CoGe2Ti6 [#189] by r2SCAN -> energy above the ground-state hull 23 meV per atom, atomization energy per atom 5.02 eV atom⁻¹, DOS at E_F 0.71 per eV per atom, unrenormalised electronic heat capacity coefficient 15.03 mJ/(mol K²), calculated density 5.80 g/cc
URhAl [P-62m] by r2SCAN -> energy above the ground-state hull 85 meV per atom, atomization energy per atom 5.53 eV atom⁻¹, DOS at E_F 0.77 per eV per atom, unrenormalised electronic heat capacity coefficient 5.46 mJ/(mol K²), calculated density 10.78 g/cc, ΔH_f (incl. SOC) -0.724 eV atom⁻¹; vs observed: Sommerfeld coefficient 60 mJ/(mol K²)
Rh3SiY4 [#25] by r2SCAN -> energy above the ground-state hull 60 meV per atom, atomization energy per atom 5.53 eV atom⁻¹, DOS at E_F 0.52 per eV per atom, unrenormalised electronic heat capacity coefficient 9.76 mJ/(mol K²), calculated density 6.67 g/cc
LaLiMg2 [#216] by a learned potential, quasi-harmonic to first order, at constant pressure, on a structure that the potential relaxed and DFT didn't -> heat capacity at constant pressure at 300 K by a learned potential 95.6 J/(mol K)
Gd4O12Zr3 [#2] by r2SCAN -> vibrational entropy at 50 K 27 J/(mol K), vibrational entropy at 100 K 99 J/(mol K), vibrational entropy at 200 K 260 J/(mol K), vibrational entropy at 298 K 397 J/(mol K), vibrational entropy at 600 K 688 J/(mol K), vibrational entropy at 1000 K 922 J/(mol K)
Ir3V [#194] by PBEsol+DMFT -> Sommerfeld coefficient γ 3.856 mJ/(mol K²)
FeH2Ti2 [#139] by PBEsol+DMFT -> Sommerfeld coefficient γ 3.345 mJ/(mol K²)
Sr4Al5Ge6 [Cmc21] by r2SCAN -> energy above the ground-state hull 79 meV per atom, atomization energy per atom 3.68 eV atom⁻¹, DOS at E_F 0.26 per eV per atom, unrenormalised electronic heat capacity coefficient 9.0 mJ/(mol K²), calculated density 4.28 g/cc
Al4BaO12Sb2 [#87] by r2SCAN -> Cv (T = 50 K) 32 J/(mol K), Cv (T = 100 K) 93 J/(mol K), Cv (T = 200 K) 234 J/(mol K), Cv (T = 298 K) 325 J/(mol K), Cv (T = 600 K) 426 J/(mol K), Cv (T = 1000 K) 456 J/(mol K)
C12H24Cl2CuMn2N4O8 [#2] by r²SCAN+rVV10 -> Cv (T = 50 K) 138 J/(mol K), Cv (T = 100 K) 260 J/(mol K), Cv (T = 200 K) 413 J/(mol K), Cv (T = 298 K) 535 J/(mol K), Cv (T = 600 K) 827 J/(mol K), Cv (T = 1000 K) 1028 J/(mol K)
InNi4 [#71], at the lattice parameters of PtNi4 by PBEsol+DMFT -> Sommerfeld coefficient γ 28.950 mJ/(mol K²)
Fe2CoRh [P4/mmm] by r2SCAN -> energy above the ground-state hull 36 meV per atom, atomization energy per atom 5.07 eV atom⁻¹, DOS at E_F 0.63 per eV per atom, unrenormalised electronic heat capacity coefficient 5.96 mJ/(mol K²), calculated density 9.05 g/cc
Sc3Au2Zn9 [Immm] by r2SCAN -> energy above the ground-state hull 50 meV per atom, atomization energy per atom 2.67 eV atom⁻¹, DOS at E_F 0.49 per eV per atom, unrenormalised electronic heat capacity coefficient 16.1 mJ/(mol K²), calculated density 7.98 g/cc, ΔH_f (incl. SOC) -0.379 eV atom⁻¹
H6Na4Ru [#167] by r2SCAN -> Cv (T = 50 K) 38 J/(mol K), Cv (T = 100 K) 84 J/(mol K), Cv (T = 200 K) 126 J/(mol K), Cv (T = 298 K) 160 J/(mol K), Cv (T = 600 K) 219 J/(mol K), Cv (T = 1000 K) 249 J/(mol K)
YIrSb [P-62m] by r2SCAN -> energy above the ground-state hull 46 meV per atom, atomization energy per atom 5.56 eV atom⁻¹, DOS at E_F 0.53 per eV per atom, unrenormalised electronic heat capacity coefficient 3.72 mJ/(mol K²), calculated density 10.55 g/cc, ΔH_f (incl. SOC) -0.953 eV atom⁻¹
CaCoIr [Imma] by r2SCAN -> energy above the ground-state hull 37 meV per atom, atomization energy per atom 4.91 eV atom⁻¹, DOS at E_F 0.57 per eV per atom, unrenormalised electronic heat capacity coefficient 4.02 mJ/(mol K²), calculated density 9.54 g/cc, ΔH_f (incl. SOC) -0.270 eV atom⁻¹
AuSb3Te4Y8 [#166] by r²SCAN+rVV10 -> energy above the ground-state hull 27 meV per atom, atomization energy per atom 5.00 eV atom⁻¹, DOS at E_F 0.41 per eV per atom, unrenormalised electronic heat capacity coefficient 15.4 mJ/(mol K²), calculated density 6.38 g/cc, ΔH_f (incl. SOC) -1.446 eV atom⁻¹
Nd3O12Sb5 [#217] by r2SCAN -> vibrational entropy at 50 K 48 J/(mol K), vibrational entropy at 100 K 150 J/(mol K), vibrational entropy at 200 K 340 J/(mol K), vibrational entropy at 298 K 490 J/(mol K), vibrational entropy at 600 K 800 J/(mol K), vibrational entropy at 1000 K 1046 J/(mol K)
Al4CuGe2Y [#166] by r2SCAN -> energy above the ground-state hull 0.0 meV per atom, atomization energy per atom 4.19 eV atom⁻¹, DOS at E_F 0.16 per eV per atom, unrenormalised electronic heat capacity coefficient 2.96 mJ/(mol K²), calculated density 4.49 g/cc
NbNiSi [#62], element: Ni by r²SCAN, harmonic -> r2SCAN ratio of the top to the bottom of the first phonon gap (1 if gapless) 1.42, zero-point energy (ZPE) calculated with r2SCAN 46.5 meV per atom, lattice vibrational entropy (r2SCAN, T = 298 K) 73.2 J/(mol K), r2SCAN Ni-projected mean phonon frequency ⟨ω⟩ 204 cm⁻¹, average force constant of the Ni atoms from the r2SCAN meta-GGA 162 N/m, RMS displacement of Ni along one axis at 0 K (r2SCAN) 0.0399 Å
HfLaPd2 [#166] by r2SCAN -> energy above the ground-state hull 112 meV per atom, atomization energy per atom 5.28 eV atom⁻¹, DOS at E_F 0.75 per eV per atom, unrenormalised electronic heat capacity coefficient 7.08 mJ/(mol K²), calculated density 9.58 g/cc, ΔH_f (incl. SOC) -0.654 eV atom⁻¹
CeBePuN3 [P21/m] by r2SCAN -> energy above the ground-state hull 66 meV per atom, atomization energy per atom 5.64 eV atom⁻¹, DOS at E_F 0.77 per eV per atom, unrenormalised electronic heat capacity coefficient 10.92 mJ/(mol K²), calculated density 8.81 g/cc, ΔH_f (incl. SOC) -1.429 eV atom⁻¹
In5RhY [#123] by r2SCAN -> energy above the ground-state hull 0.0 meV per atom, atomization energy per atom 3.62 eV atom⁻¹, DOS at E_F 0.30 per eV per atom, unrenormalised electronic heat capacity coefficient 4.90 mJ/(mol K²), calculated density 7.97 g/cc
InTi3(100) [#139], 4.0 Å thick film by PBEsol+DMFT -> Sommerfeld coefficient γ 26.688 mJ/(mol K²)
ScCu2O4 [I41/a], on the lattice of GdCu2O4 by PBEsol+DMFT -> Sommerfeld coefficient γ 20.370 mJ/(mol K²)
Pt8Al2Si [C2/m] by r2SCAN -> energy above the ground-state hull 68 meV per atom, atomization energy per atom 5.89 eV atom⁻¹, DOS at E_F 0.37 per eV per atom, unrenormalised electronic heat capacity coefficient 9.7 mJ/(mol K²), calculated density 16.37 g/cc, ΔH_f (incl. SOC) -0.641 eV atom⁻¹
SiV [#198] by PBEsol+DMFT -> Sommerfeld coefficient γ 2.774 mJ/(mol K²)
BaYCuSi3 [Fmmm] by r2SCAN -> energy above the ground-state hull 108 meV per atom, atomization energy per atom 4.55 eV atom⁻¹, DOS at E_F 0.46 per eV per atom, unrenormalised electronic heat capacity coefficient 6.42 mJ/(mol K²), calculated density 4.74 g/cc
B6Fe2La5 [#166] by r2SCAN -> energy above the ground-state hull 21 meV per atom, atomization energy per atom 5.43 eV atom⁻¹, DOS at E_F 0.44 per eV per atom, unrenormalised electronic heat capacity coefficient 13.7 mJ/(mol K²), calculated density 6.38 g/cc
SnHfO3 [R3m] by PET-OMAD-S (machine-learned potential) -> minimum optical phonon frequency ω_min at the Γ point (imaginary modes negative) 118.6 cm⁻¹, average linear thermal expansion coefficient at room temperature 2.400 10⁻⁶/K, Grüneisen parameter at room temperature 0.369, heat capacity at room temperature under constant pressure 103.80 J/(mol K), entropy at 298.15 K 130.40 J/(mol K)
AuSc2Si2 [#12] by r2SCAN -> energy above the ground-state hull 37 meV per atom, atomization energy per atom 4.96 eV atom⁻¹, DOS at E_F 0.52 per eV per atom, unrenormalised electronic heat capacity coefficient 6.15 mJ/(mol K²), calculated density 6.41 g/cc, ΔH_f (incl. SOC) -0.812 eV atom⁻¹
PPd2(111) [#225], 9.8 Å thick film by PBEsol+DMFT -> Sommerfeld coefficient γ 2.829 mJ/(mol K²)